{"formula": "vacancy-ordered double perovskite Rb2SnCl6", "case": "at 2 gigapascals", "measured": "Rb2SnCl6 (Fm-3m) at ambient pressure: optical gap = 4.42 eV (powder, diffuse reflectance)", "xc": "GW (G₀W₀@PBE)", "computed Eg (direct) [eV]": 4.791}
{"formula": "magnesium oxide MgO", "sg": "No. 225", "measured": "band gap = 7.77 eV (reflectance)", "xc": "HSE06@PBE", "computed Eg (direct) [eV]": 6.516}
{"formula": "indium aluminum nitride In2AlN3", "sg": "No. 119", "case": "+3.6% [001] uniaxial strain", "xc": "PBEsol", "computed Eg (direct) [eV]": 0.380}
{"formula": "layered LiNbO2", "case": "(0001) in-plane biaxial strain of -1.5%", "xc": "GW (G₀W₀@PBE)", "computed Eg (direct) [eV]": 2.581}
{"formula": "zinc-blende SiC", "case": "+2% strain along [110], no Poisson relaxation", "measured": "unstrained SiC (cubic, F-43m): smallest direct gap = 6.0 eV (300 K)", "xc": "WC", "computed Eg (direct) [eV]": 4.273}
{"formula": "silver bismuth oxide AgBiO2", "sg": "No. 166", "xc": "PBEsol", "computed Eg (direct) [eV]": 1.998}
{"formula": "potassium lanthanum sulfide KLaS2", "sg": "No. 166", "case": "at 1.5 gigapascals", "xc": "PBEsol", "computed Eg (direct) [eV]": 2.682}
{"formula": "AlB2N2P", "sg": "No. 119", "case": "-2.4% [100] uniaxial strain", "xc": "HSE06@PBE", "computed Eg (direct) [eV]": 1.907}
{"formula": "zinc-blende CdS", "case": "(001) in-plane biaxial strain of +3%", "measured": "unstrained CdS (β, zincblende, F-43m): band gap = 2.5 eV", "xc": "PBEsol", "computed Eg (direct) [eV]": 0.845}
{"formula": "potassium indium selenide KInSe2", "sg": "No. 140", "case": "lattice parameters set to TlInSe2 values", "measured": "KInSe2 (C2/c): band gap = 2.71 eV (film, UV/visible spectroscopy)", "xc": "HSE06@PBE", "computed Eg (direct) [eV]": 2.732}
{"formula": "rock-salt MgSe", "sg": "Fm-3m", "measured": "MgSe (zincblende, F-43m): band gap = 4.0 eV", "xc": "HSE06", "computed Eg (direct) [eV]": 3.617}
{"formula": "thallium lithium antimonide TlLi2Sb", "sg": "No. 225", "xc": "PBE0@PBE", "computed Eg (direct) [eV]": 0.962}